DFT results

Task: estimate the DFT (PBEsol) result for O3-type NaCoO2 (+1% uniaxial deformation along [1-100], cell otherwise fixed) (remark: doubtful).
Answer: εs 11

Task: estimate the DFT (PBEsol) result for Ba2ZnO2BrCl [Cm].
Answer: εs 13

Q: What does r2SCAN meta-GGA give for AgPS [Pnma, No. 62]?
A: The εs is 11.

Task: estimate the r2SCAN meta-GGA result for beta′-MoO3 [P2_1/c, No. 14] (shear strain of +6.75% between the [010] and [001] directions).
Answer: εs 36
Experiment gives unstrained MoO3 (Pnma) a static permittivity of 18 (298 K, at 1-40 kHz).

Q: What does r2SCAN meta-GGA give for Li3LaBi2 [P-3m1, No. 164]?
A: The εs is 29.

Q: What does DFT (PBEsol) give for BeGa2SiN4 [I-42m, No. 121]?
A: The εs is 10.

Task: estimate the r²SCANh result for orthorhombic LuGaO3.
Answer: εs 18

Task: estimate the r2SCAN meta-GGA result for AgTlSnCl3F3 [P1, No. 1].
Answer: εs 8

Task: estimate the r2SCAN meta-GGA result for beta-K2SO4-type Ba2SiO4.
Answer: εs 16

Q: What does r2SCAN meta-GGA give for double perovskite Sr2NdBiO6?
A: The εs is 20.

Task: estimate the r²SCAN+U and HSE06 result for K2Li3FeO4 [P2_1/c, No. 14].
Answer: εs 9

Q: What does DFT (PBEsol) give for LiCuSc2Se4 [I-42m, No. 121] (shear strain of +5.4% between the [100] and [001] directions)?
A: The εs is 10.

Q: What does DFT (PBEsol) give for GaAl4P5 [I-4, No. 82] (under biaxial strain of +1% in the (110) plane)?
A: The εs is 11.

Q: What does r²SCAN+U and HSE06 give for CaV2O(PO4)2 [Pnma, No. 62]?
A: The εs is 10.

Task: estimate the r2SCAN meta-GGA result for tetragonal Pb3O4.
Answer: εs 16
In experiments on it, the static permittivity is 20 (powder, 300 K, dielectric measurement).